MACE-MPA-0+D3(BJ) (machine-learned potential) gives Al2Ga4InYN8 (space group Cm, no. 8) a transverse wave speed cT in a polycrystalline solid of 3.606 km s⁻¹ and an elastic Debye temperature θD of 520.0 K.

DFT (PBEsol) gives Ga2AlN3 (space group P63mc) an energy relative to the P3m1 ordering with 17% unlike pairs of 1.319 meV/atom.

r2SCAN meta-GGA predicts that Sr2Mn3Ti2O10 (strontium manganese titanium oxide) (space group Imm2, no. 44) has a mass per unit volume of 5.07 g/cm³, an energy above the convex hull of competing phases of 80 meV/atom, a cohesive energy of 5.81 eV per atom and a D(EF) of 0.10 per eV per atom.

rigid-ion Morse (force field) gives rock-salt SrO (space group Fm-3m) (+0.75% biaxial strain in the (001) plane) a cell volume per atom of 17.2 Å³ per atom. In the lab, unstrained SrO (Fm-3m) shows a volume of 14.99 Å³/atom (diffraction).

phonons alone in PBEsol, at 300 K predicts that Li2CuSi (space group F-43m) has an electron MFP at room temperature of 15.5 nm.

r2SCAN+rVV10 predicts that H3AsO4 (space group P1, no. 1) (no spin) has a computed minimum vertical gap between the valence and conduction bands of 4.32 eV.

DFT (PBEsol) predicts that α-calcium (-1% biaxial strain in the (111) plane) has a lattice parameter a of 5.428 Å, a mass per unit volume of 1.665 g/cm³, a mean nearest-neighbor separation of 3.819 Å, a shortest Ca–neighbor distance in the first coordination shell of 3.819 Å, a maximum first-shell Ca–neighbour separation r_max of 3.857 Å and an ε⊥ (normal to the (111) plane) of 0.491 %. In experiments on unstrained Ca (face-centered cubic, Fm-3m), a = 5.582 Å (298 K). In experiments on unstrained Ca (fcc, Fm-3m), the density is 1.53 g/cm³ (293 K).

r2SCAN meta-GGA gives spinel cadmium indate (space group Fd-3m, no. 227) a cell volume per atom of 13.9 Å³ per atom. In the lab, CdIn2O4 (Fd-3m) shows a volume of 13.75 Å³/atom (diffraction).

DFT (PBEsol) gives TiTaNb2 intermetallic (space group P4mm, no. 99) a bulk modulus B of 167 GPa.

r2SCAN meta-GGA predicts that Tl3CuBr5 (thallium copper bromide) (space group C2/c, no. 15) has a cell volume per atom of 32.0 Å³ per atom.

DFT (PBE) gives calcium sulphate (CaSO4) (space group Cmcm, no. 63) (no spin) a mass per unit volume of 2.84 g/cm³ and a cohesive energy of 5.09 eV per atom. As measured, CaSO4 (Cmcm) has a cohesive energy of 2887.8 kJ/mol (298 K, standard enthalpy of atomisation). As measured, CaSO4 (anhydrite, Cmcm) has a density of 2.9 g/cm³.

PET-OMAD-S (machine-learned potential) predicts that CaMg7Ge4 (space group P-43m) has a transverse wave speed cT in a polycrystalline solid of 3.232 km s⁻¹ and an elastic Debye temperature θD of 377.4 K.

r2SCAN+rVV10 gives BaSb3 (barium antimonide) (space group C2/m, no. 12) a mass per unit volume of 6.00 g/cm³, an energy above the convex hull of competing phases of -18 meV/atom, a cohesive energy of 3.35 eV per atom and a D(EF) of 0.12 per eV per atom.

r2SCAN meta-GGA predicts that YIrSi (yttrium iridium silicide) (space group F-43m, no. 216) has a mass per unit volume of 8.30 g/cm³, an energy above the convex hull of competing phases of 547 meV/atom, a cohesive energy of 5.90 eV per atom and a D(EF) of 1.25 per eV per atom.

LDA (VWN) predicts that ordered Sc0.5In0.5N (space group R3m, no. 160) (at 10 GPa) has a me* of 0.22 m_0.

r2SCAN meta-GGA predicts that AuBi2I (gold bismuth iodide) (space group R-3m, no. 166) has a mass per unit volume of 9.42 g/cm³, an energy above the convex hull of competing phases of 13 meV/atom, a cohesive energy of 2.48 eV per atom and a D(EF) of 0.30 per eV per atom.